crystal & space group & system & theory & remark & result & lab value \\
\hline
Pb2ZrTiO6 & P4mm & oxygen-site vacancy, Wyckoff position 4d (0.26, 0.26, 0.35) & DFT-HSE06 & further charges may be stable & transition level above valence band (+2/+1) 3.03 eV; transition level below conduction band (+2/+1) 0.44 eV; transition level above valence band (+1/0) 3.16 eV; transition level below conduction band (+1/0) 0.32 eV & - \\
ScTiRu6B & P4/nmm & - & TM & doubtful: it includes the strain energy of another functional's geometry & energy of formation -0.26 eV/atom & - \\
Rb3ReO4 & Imm2 & +1.2% uniaxial strain along [001] & DFT-PBEsol & - & onset of strong absorption (10 per μm) 2.789 eV; reflectance at 589 nm 12.21 %; refractive index at 589 nm 2.037; extinction coefficient at 589 nm 0.242; refractive index at 193 nm 1.468; extinction coefficient at 193 nm 0.625 & - \\
IrSi2 & I4/mcm & - & DFT-PBEsol & - & volume 14.2 Å³/atom & - \\
Sr2Pt2Cu & Immm & - & DFT-r2SCAN & - & states at the Fermi level per eV per atom of its element (Sr 4d) 0.24; states at the Fermi level per eV per atom of its element (Pt 5d) 0.17; states at the Fermi level per eV per atom of its element (Cu 3d) 0.11 & - \\
Al2SbAs & P4/mmm & - & PET-OMat-S (machine-learned potential) & - & elastic constant C44 7.93 GPa; Poisson's ratio (Hill average) 0.357 & - \\
TeO3 & Pnma & - & DFT-r2SCAN & - & isochoric specific heat at 298 K 0.405 J/(g K) & - \\
Hf2ON2 & P1 & - & r²SCAN shifted to the HSE06 gap & - & refractive index at long wavelengths 2.47; electronic permittivity 6.12; refractive index at 589 nm 2.57; birefringence at long wavelengths 0.023; birefringence at 589 nm 0.027; Abbe number 21 & - \\
CaAgCoF6 & Cc & - & r²SCAN+U & - & mean electron mass 25.00 m_e & - \\
KNaTa2O6 & Fm-3m & Cs substituting for K, 1 in 4 & AM05 & doubtful: it includes the strain energy of another functional's geometry & substitution energy 1.52 eV & - \\
Pt2InBi2 & P21/m & - & DFT-r2SCAN & - & field gradient Vzz (In) 13.1 ×10²¹ V/m²; field gradient's asymmetry (In) 0.16; quadrupole coupling size (In) 244 MHz; highest NQR line (In) 40.6 MHz & - \\
W3Mo & I4/mmm & - & PBEsol+SOC & - & highest phonon energy 32 meV & - \\
Ca2RhGa12 & P4/mmm & - & DFT-r2SCAN & - & resistivity times mean free path along worst axis 58.8 ×10⁻¹⁶ Ω m² & - \\
HfS2 & P21/m & - & DFT-r2SCAN & - & elastic constant (C11) 132 GPa; elastic constant (C12) 65.8 GPa; elastic constant (C13) 61.1 GPa; elastic constant (C22) 129 GPa; elastic constant (C23) 37.1 GPa; elastic constant (C33) 193 GPa & - \\
Cs3AuPo & P63/m & - & r²SCAN+rVV10 & - & width of hyperbolic range 1.01 eV; mean interband ε2 from 800 to 2500 nm 0.38 & - \\
LaPtRhGe2 & P4/nmm & (100) face, 4.3 Å thin film & BEEF-vdW & doubtful: it includes the strain energy of another functional's geometry & surface energy 1.15 J/m2 & - \\
B1 LaN & - & - & DFT-r2SCAN & - & bulk modulus 131 GPa & bulk modulus = 135.5 GPa (powder, high-pressure XRD) \\
MoPd3 & R-3m & - & DFT-HSE06 & - & energy of formation -0.07 eV/atom & - \\
delafossite CuGaO2 & - & - & DFT-r2SCAN & - & hole mass (in the ab plane) 1.6 m_e; hole mass (along c) 4.3 m_e & - \\
ScAl3(111)/AgCoO2(0001) Schottky contact & - & - & r²SCAN+rVV10 with HSE06 band edges & this method failed a lab check: a barrier's change between two metals on one substrate & electron barrier 1.49 eV; hole barrier 1.30 eV & - \\
Na(110)/LaZn(111) stack, coincidence cell 4 & - & - & r²SCAN+rVV10 & - & work of separation 0.958 J/m²; shortest distance across 2.90 Å; contact potential -0.508 eV & - \\
rhombohedral PdAl & - & - & DFT-r2SCAN & - & mean Bader charge (Pd) -1.83 e; mean Bader charge (Al) 1.83 e & - \\
WAsS & R-3m & - & r²SCAN+rVV10 & - & shear modulus 40 GPa; Young's modulus 101 GPa & - \\
Sr2MgAu3Ge4 & P-4m2 & - & DFT-r2SCAN & - & interband ε2 (3 eV) 12; interband ε2 (5 eV) 6.7 & - \\
Ni5Rh5Pt2 & C2/m & - & DFT-r2SCAN & - & mean Bader charge (Ni) 0.25 e; mean Bader charge (Rh) -0.09 e; mean Bader charge (Pt) -0.40 e & - \\
C12H12FNO3 & P-1 & - & r²SCAN+rVV10 & - & energy of formation -0.31 eV/atom & - \\
amorphous 61La2O3·39Y2O3 & - & - & r²SCAN+rVV10 & a learned potential made the glass & Cahill-Pohl minimum thermal conductivity at 300 K 0.73 W/(m K); Cahill-Pohl minimum thermal conductivity at high temperature 0.79 W/(m K); longitudinal speed of sound 4.58 km/s; transverse speed of sound 2.30 km/s & - \\
Ca2CuSn2 & C2/m & - & DFT-r2SCAN & - & mean Bader basin volume (Ca) 15.3 Å³; mean Bader basin volume (Cu) 21.2 Å³; mean Bader basin volume (Sn) 37.4 Å³ & - \\
LaCuZnGa2 & I-4m2 & neutral antisite copper on the gallium sublattice, relative to the pure elements, supercell of 25 atoms & PET-OMat-S (machine-learned potential) & - & defect formation energy 0.88 eV & - \\
LiCa2Si3 & Pnnm & - & DFT-r2SCAN & - & mean interband ε2 from 800 to 2500 nm 5.7 & - \\
Li9SrCd3 & C2/m & - & DFT-r2SCAN & - & energy of formation -0.15 eV/atom & - \\
PdCu5Au2 & I4/mmm & - & DFT-r2SCAN & - & absorption of a small sphere in water (400 to 700 nm) 23 μm²/μm³; absorption of a small sphere in water (700 to 1350 nm) 3.6 μm²/μm³ & - \\